First-principles data

Q: What does r²SCAN give for Li2Sc2Pd2PbSn in P-4m2?
A: The mn* parallel to the (001) plane is 0.85 m_0 and the me* along c is 0.93 m_0.

Q: What does r2SCAN+rVV10 give for CsMnBi in P4/nmm?
A: The mn* parallel to the (001) plane is 0.33 m_0 and the me* along c is 1.3 m_0.

Task: estimate the r2SCAN+U result for V4OF11 in C2.
Answer: electron effective mass me* along the a direction 2.8 m_0 and conduction-band effective mass along b 17 m_0

Q: What does r2SCAN+U give for K2ZnMnCl6 in R-3?
A: The mn* parallel to the (001) plane is 0.46 m_0 and the me* along c is 0.40 m_0.

Q: What does r2SCAN+rVV10 give for MnZrSe3 in P21/m?
A: The conduction-band effective mass along b is 0.24 m_0, the electron effective mass me* at 6° to [101] is 1.8 m_0 and the conduction-band effective mass at 21° from the a axis is 3.9 m_0.

Q: What does r²SCAN give for strontium chlorate in Fdd2?
A: The electron effective mass me* along the a direction is 2.0 m_0, the conduction-band effective mass along b is 2.6 m_0 and the me* along c is 2.9 m_0.

Task: estimate the r²SCAN result for Ce3Ti2N6 in I4/mmm.
Answer: mn* parallel to the (001) plane 3.5 m_0

Q: What does r2SCAN+rVV10 give for dibasic lead sulfate in Cmcm?
A: The electron effective mass me* along the a direction is 0.58 m_0, the me* along c is 0.77 m_0 and the conduction-band effective mass along b is 1.8 m_0.

Q: What does r2SCAN+rVV10 give for iridium trifluoride in C2/m?
A: The conduction-band effective mass along b is 1.8 m_0, the conduction-band effective mass at 4° from the a axis is 2.0 m_0 and the conduction-band effective mass at 4° from the normal to the (001) plane is 4.7 m_0.

Q: What does r²SCAN give for Pb4GaSb3O13 in R3m?
A: The mn* parallel to the (001) plane is 0.30 m_0 and the me* along c is 0.28 m_0.

Task: estimate the r²SCAN result for SrCuW2O8 in P-1.
Answer: electron effective mass at 11° from the b axis 3.1 m_0 and conduction-band effective mass at 11° from the a axis 9.1 m_0

Q: What does r²SCAN give for BaAg2F4 in I41/a?
A: The mn* parallel to the (001) plane is 0.70 m_0 and the me* along c is 0.75 m_0.

Task: estimate the r2SCAN+rVV10 result for C6H14ClNO3Zn in P-1.
Answer: electron effective mass me* at 20° to [011] 1.0 m_0, electron effective mass me* at 22° to [01−1] 1.4 m_0 and electron effective mass m* parallel to the reciprocal axis a* 10 m_0

Task: estimate the r²SCAN result for Li3Ru2O6 in C2/m.
Answer: conduction-band effective mass at 2° from the a axis 1.6 m_0, conduction-band effective mass along b 4.9 m_0 and conduction-band effective mass at 2° from the normal to the (001) plane 44 m_0

Task: estimate the r2SCAN+U result for BaNiRuO6 in C2.
Answer: electron effective mass me* along the a direction 1.6 m_0, conduction-band effective mass along b 9.1 m_0 and conduction-band effective mass normal to the (001) plane 16 m_0

Task: estimate the r2SCAN+rVV10 result for RbP7 in Pbcm.
Answer: electron effective mass me* along the a direction 1.2 m_0, conduction-band effective mass along b 2.3 m_0 and me* along c 2.4 m_0

Q: What does r2SCAN+rVV10 give for Rb3FeS3 in Cmce?
A: The conduction-band effective mass along b is 27 m_0.

Task: estimate the r²SCAN result for K2AcReN4 in I-4.
Answer: mn* parallel to the (001) plane 0.73 m_0 and me* along c 1.4 m_0

Q: What does r²SCAN give for chalcopyrite InGaP2 in I-42d?
A: The mn* parallel to the (001) plane is 0.11 m_0 and the me* along c is 0.11 m_0.
Experimentally, InGaP2 (alloy, F-43m) has an electron mass of 0.092 m_e (film, optically detected cyclotron resonance).

Task: estimate the r²SCAN result for Li2Tl(CO3)(PO4) in P21/m.
Answer: conduction-band effective mass along b 0.59 m_0, CB effective mass me* at 5° from the a* direction 0.82 m_0 and effective electron mass at 5° to the c direction 1.2 m_0

Q: What does r2SCAN+rVV10 give for SrSb2F10 in Cc?
A: The conduction-band effective mass along b is 1.5 m_0, the me* along c is 1.6 m_0 and the electron effective mass m* parallel to the reciprocal axis a* is 2.5 m_0.

Task: estimate the r²SCAN result for Ba3Al2HfO8 in P-3m1.
Answer: mn* parallel to the (001) plane 0.69 m_0 and me* along c 1.1 m_0

Q: What does r²SCAN give for YbBiO2I in P21/m?
A: The conduction-band effective mass along b is 0.87 m_0, the electron effective mass me* at 7° to [10−1] is 0.93 m_0 and the electron effective mass me* at 3° to [101] is 4.9 m_0.

Q: What does r2SCAN+U give for RaY2CoO5 in Immm?
A: The me* along c is 0.59 m_0, the electron effective mass me* along the a direction is 0.83 m_0 and the conduction-band effective mass along b is 1.1 m_0.